First-principles data

Compound & Space group & System & Theory & Result & experiment \\
\hline
Ca₄HfO₈Zr & Pbam, no. 55 & - & hybrid DFT (HSE06) & calculated smallest direct gap 5.44 eV; calculated electronic band gap E_g with SOC included 5.44 eV & - \\
Cl₆CsHg₂Li & R3̄, no. 148 & - & hybrid DFT (HSE06) & calculated smallest direct gap 3.92 eV; calculated electronic band gap E_g with SOC included 3.86 eV; calculated minimum vertical band gap in the presence of SOC 3.88 eV & - \\
BiCd2O2(AsO4) & Cmc21 & - & hybrid DFT (HSE06) & calculated smallest direct gap 3.75 eV; calculated electronic band gap E_g with SOC included 3.70 eV; calculated minimum vertical band gap in the presence of SOC 3.74 eV & - \\
GeK₂MgTe₄ & I4̄2m, no. 121 & - & r²SCAN+rVV10 & calculated smallest direct gap 0.97 eV; calculated electronic band gap E_g with SOC included 0.80 eV & - \\
Ge₂RbTe₃Tl & P2₁3, no. 198 & - & hybrid DFT (HSE06) & calculated smallest direct gap 1.77 eV; calculated electronic band gap E_g with SOC included 1.47 eV & - \\
Ac(OH)S & P3m1 & - & hybrid DFT (HSE06) & calculated smallest direct gap 2.99 eV; calculated electronic band gap E_g with SOC included 2.88 eV; calculated minimum vertical band gap in the presence of SOC 2.88 eV & - \\
Br₂Cs₄O & I4/mmm, no. 139 & - & hybrid DFT (HSE06) & calculated smallest direct gap 1.76 eV; calculated electronic band gap E_g with SOC included 1.75 eV & - \\
GaAlCl4 & Pnna & - & hybrid DFT (HSE06) & calculated smallest direct gap 5.41 eV; calculated electronic band gap E_g with SOC included 5.24 eV & - \\
AlLa₄LiO₈ & Cmmm, no. 65 & - & hybrid DFT (HSE06) & calculated smallest direct gap 3.89 eV; calculated electronic band gap E_g with SOC included 3.71 eV & - \\
AcLaO₈Pa₂ & I4̄m2, no. 119 & - & hybrid DFT (HSE06) & calculated smallest direct gap 4.33 eV; calculated electronic band gap E_g with SOC included 4.17 eV; calculated minimum vertical band gap in the presence of SOC 4.21 eV & - \\
Li5NpO6 & C2/m & - & hybrid DFT (HSE06) & calculated smallest direct gap 2.97 eV; calculated electronic band gap E_g with SOC included 2.74 eV; calculated minimum vertical band gap in the presence of SOC 2.75 eV & - \\
Pb2SbBr & R-3m & - & hybrid DFT (HSE06) & calculated smallest direct gap 0.09 eV; calculated electronic band gap E_g with SOC included 0.00 eV & - \\
tetragonal P₂Zn₃ & - & on the r2SCAN structure & evGW0 & calculated smallest direct gap 1.29 eV & band gap 1.5 eV (tetragonal, direct) \\
LiNbO₃ & Amm2, no. 38 & - & hybrid DFT (HSE06) & calculated smallest direct gap 3.96 eV; calculated electronic band gap E_g with SOC included 3.49 eV & LiNbO3 (R3c): smallest direct gap 4.12 eV (optical absorption), optical gap 3.8 eV (single crystal, approximate, absorption edge at 330 nm) \\
calcium-ferrite-type CaGa2O4 & Pnma & - & hybrid DFT (HSE06) & calculated smallest direct gap 5.18 eV; calculated electronic band gap E_g with SOC included 5.08 eV & - \\
AgBr₅ & P2₁/m, no. 11 & - & hybrid DFT (HSE06) & calculated smallest direct gap 2.66 eV; calculated electronic band gap E_g with SOC included 2.37 eV & - \\
Ba4In6O13 & Iba2 & - & DFT (r2SCAN) & calculated smallest direct gap 0.88 eV & - \\
C₁₀H₁₄O₃ & P2₁, no. 4 & - & hybrid DFT (HSE06) & calculated smallest direct gap 4.60 eV; calculated electronic band gap E_g with SOC included 4.60 eV & - \\
OSc₂Se₂ & Ibam, no. 72 & - & hybrid DFT (HSE06) & calculated smallest direct gap 1.84 eV; calculated electronic band gap E_g with SOC included 0.55 eV & - \\
K₆MgS₄ & P6₃mc, no. 186 & - & hybrid DFT (HSE06) & calculated smallest direct gap 3.37 eV; calculated electronic band gap E_g with SOC included 3.36 eV & - \\
NaLu2CuSe4 & R3m & - & hybrid DFT (HSE06) & calculated smallest direct gap 2.43 eV; calculated electronic band gap E_g with SOC included 1.76 eV & - \\
CsNa₃O₁₂Pa₄ & Im3̄, no. 204 & - & DFT (r2SCAN) & calculated smallest direct gap 3.60 eV; calculated electronic band gap E_g with SOC included 2.82 eV & - \\
rock-salt BaS & - & - & hybrid DFT (HSE06) & calculated smallest direct gap 3.25 eV & smallest direct gap 3.94 eV (NaCl type, single crystal, 2 K, direct gap at X point) \\
GeNaSe₃V & P2₁/m, no. 11 & - & hybrid DFT (HSE06) & calculated smallest direct gap 0.21 eV & - \\
BiLiO₁₆Sn₃Zn₇ & P2, no. 3 & - & hybrid DFT (HSE06) & calculated smallest direct gap 2.50 eV & - \\
NiO₂ & Pnnm, no. 58 & - & hybrid DFT (HSE06) & calculated smallest direct gap 0.58 eV & - \\
BiInPt₂Ti₂ & I4̄2d, no. 122 & - & hybrid DFT (HSE06) & calculated smallest direct gap 1.17 eV; calculated electronic band gap E_g with SOC included 1.12 eV; calculated minimum vertical band gap in the presence of SOC 1.12 eV & - \\
In₂O₆Rb₂Sn & C2/m, no. 12 & - & hybrid DFT (HSE06) & calculated smallest direct gap 3.88 eV; calculated electronic band gap E_g with SOC included 3.79 eV; calculated minimum vertical band gap in the presence of SOC 3.88 eV & - \\
Ba₃O₆RhY & R3̄c, no. 167 & - & hybrid DFT (HSE06) & calculated smallest direct gap 3.93 eV; calculated electronic band gap E_g with SOC included 3.85 eV & - \\
MnVO4 & Pc & - & hybrid DFT (HSE06) & calculated smallest direct gap 1.86 eV & - \\
C₂₀H₁₄BrClN₂O₂ & P1̄, no. 2 & - & hybrid DFT (HSE06) & calculated smallest direct gap 3.39 eV; calculated electronic band gap E_g with SOC included 3.35 eV & - \\
C₂H₁₄N₆O₆P₂Zn & Fdd2, no. 43 & - & hybrid DFT (HSE06) & calculated smallest direct gap 6.70 eV; calculated electronic band gap E_g with SOC included 6.70 eV & - \\